Simulation summary

When Rh6MgAs4 [P-6m2] is calculated with r2SCAN meta-GGA, the rms displacement at 298 K (Mg, c) is 0.119 Å, the rms displacement at 298 K (Mg, perpendicular to c) is 0.130 Å, the rms displacement at 298 K (Rh, c) is 0.083 Å, the rms displacement at 298 K (Rh, perpendicular to c) is 0.076 Å, the rms displacement at 298 K (As, c) is 0.071 Å and the rms displacement at 298 K (As, perpendicular to c) is 0.070 Å.

We ran r2SCAN meta-GGA on Al2Cu2TeSe3 [C2] and found that its static dielectric constant is 9.3.

When Bi2Sr5O2 [P4/mmm] is calculated with HSE06 hybrid DFT, the calculated least direct gap is 1.19 eV and the calculated band gap with spin-orbit coupling is 0.63 eV.

We ran DFT (PBEsol) on TiV5 [C2/m] (remark: without LO-TO splitting) and found that its highest zone-center phonon is 250 cm⁻¹.

We ran r2SCAN meta-GGA on TlMgGd2 [Fm-3m] and found that its nearest neighbours (Gd–Mg) is 3.29 Å and its nearest neighbours (Gd–Tl) is 3.29 Å.

We ran r2SCAN+U on V2ZnO4 [I41/a] and found that its rms displacement along one axis at 298 K (Zn) is 0.072 Å, its rms displacement along one axis at 298 K (V) is 0.062 Å and its rms displacement along one axis at 298 K (O) is 0.070 Å.

We ran r2SCAN + SOC on NaTlPtO4 [Imma] and found that its r2SCAN gap with the coupling is 1.39 eV.

When ramsdellite TiO2 [Pnma] (at 5 GPa) is calculated with HSE06 hybrid DFT (remark: without LO-TO splitting), the highest zone-center phonon is 911 cm⁻¹. In the lab, TiO2 (rutile, P42/mnm) at ambient pressure shows a highest zone-centre phonon of 826 cm⁻¹ (Raman).

We ran r2SCAN meta-GGA on MoBi6O12(001) [P21] and found that its surface ionization energy is 6.15 eV.

When the neutral v(S) defect in AgNa5Ge2S7 [C2/c] (S-rich chemical potentials) is calculated with r2SCAN meta-GGA, the formation energy is 1.52 eV.

When LaIr2SiAs [I4mm] is calculated with r2SCAN meta-GGA, the formation energy is -0.96 eV per atom.

We ran r2SCAN+U+rVV10 shifted to the HSE06 gap on Cs2MnCl5 [I4mm] and found that its refractive index at long wavelengths is 1.76, its electronic permittivity is 3.11, its refractive index at 589 nm is 1.95, its birefringence at long wavelengths is 0.145, its birefringence at 589 nm is 0.238 and its onset of direct absorption at 1 per μm is 2.30 eV.

We ran r2SCAN meta-GGA on PbAu2P2 [Cmcm] and found that its permittivity at 633 nm (ε1) is -0.52 and its permittivity at 633 nm (ε2) is 12.

When C2/m Sc2Si2O7(010) on Fm-3m PbS(111) is calculated with r2SCAN+rVV10, the work of separation is 0.84 J/m², the shortest distance across is 2.33 Å and the interface dipole is -0.15 eV.

We ran HSE06 hybrid DFT on a H(i)-H(i) pair in zinc-blende GaP and found that its binding energy (positive if they attract) (Fermi level at the valence band's top) is -0.32 eV, its binding energy (positive if they attract) (Fermi level at mid-gap) is 1.92 eV, its binding energy (positive if they attract) (Fermi level at the conduction band's bottom) is 0.37 eV and its binding energy (positive if they attract) (between neutral defects) is 2.93 eV.

When CuSrF4 [I4/mcm] is calculated with r2SCAN meta-GGA, the density is 4.45 g/cm³, the energy above competing phases is -11 meV/atom and the cohesive energy is 4.59 eV/atom.

We ran r2SCAN meta-GGA on KCuPO4 [Cmce] and found that its energy above hull is 0.0 meV/atom, its cohesive energy is 4.80 eV/atom and its density is 3.22 g/cm³.

We ran r2SCAN meta-GGA on marcasite FeTe2 [Pnnm] and found that its density is 8.13 g/cm³ and its cohesive energy is 3.13 eV/atom. When FeTe2 (Pnnm) is measured, the density is 8.094 g/cm³ (frohbergite, X-ray) and the cohesive energy is 3.02 eV per atom (atomization enthalpy at 298 K, from formation enthalpy).

When Al3Pt2Mg2 [C2/m] is calculated with r2SCAN meta-GGA, the absorption of a small sphere in water (400 to 700 nm) is 18 μm²/μm³ and the absorption of a small sphere in water (700 to 1350 nm) is 5.8 μm²/μm³.

When TiMgN2 [R-3m] is calculated with r2SCAN meta-GGA, the electron density of states mass is 1.3 m_e, the effective density of conduction states at 300 K is 3.7e+19 per cm³, the distance to the next conduction band is 2.33 eV, the hole mass is 0.49 m_e, the hole density of states mass is 1.0 m_e and the effective density of valence states at 300 K is 2.5e+19 per cm³.

When TaNaN2 [R-3m] is calculated with r2SCAN meta-GGA, the calculated least direct gap is 2.21 eV and the calculated band gap with spin-orbit coupling is 1.57 eV.

When Mo3NbTiTa [P2/m] (SL with (m, n) = (1, 1)) is calculated with r2SCAN meta-GGA, the mean distance from Ta to its 14 nearest neighbours is 2.975 Å and the mean distance from Ti to its 14 nearest neighbours is 2.968 Å.

When the (10-10) surface of Zr3Ti3SiAs2 [P-62m] (17.9 Å film) is calculated with r2SCAN meta-GGA, the work function is 3.64 eV.

When Ni4CoMn3 [C2/m] is calculated with r2SCAN meta-GGA, the gain of a spin spiral over the lowest collinear order is 0.0 meV per magnetic atom, the twist of the spin spiral is 0 ° per nm, the angle from collinear of the spiral's nearest spins that turn is 0.00 ° and the share of a twist's cost that competing couplings take away is 5 %.